First-principles data

Li2Ta4O11 (01-12) (R-3c), terminated by half a plane of Li over O, from the bulk band edges; DFT (r2SCAN); surface ionization energy 8.6 eV
Ba2AgTeO6 (112) (I4/m), terminated by O over O and O, from the bulk band edges; DFT (r2SCAN); surface ionization energy 6.2 eV
Ca2In2S5, freestanding sheet, parallel bilayer, S-on-In stacking; r2SCAN+rVV10; ionization potential 5.9 eV
AuInO2 (10-10) (P63/mmc); DFT (r2SCAN); surface ionization energy 5.4 eV
β-aluminium titanate (100) (Cmcm), terminated by Al2TiO5 over Al2TiO5, from the bulk band edges; DFT (r2SCAN); surface ionization energy 6.8 eV
Ga2Al2P3As (P3m1), (11-20) surface, 7.8 Å film; DFT (r2SCAN); surface ionization energy 5.8 eV
CdZn2S3 (11-20) (R3m), 7.8 Å thin film; DFT (PBEsol); surface ionization energy 6.1 eV
ordered ZrSe0.5S1.5 (001) (Pmn21), terminated by Se over S, from the bulk band edges; hybrid DFT (HSE06); surface ionization energy 6.7 eV [experiment: ZrSe0.5S1.5 (alloy, P-3m1): surface ionisation energy = 6.74 eV ((001) face, photoemission threshold)]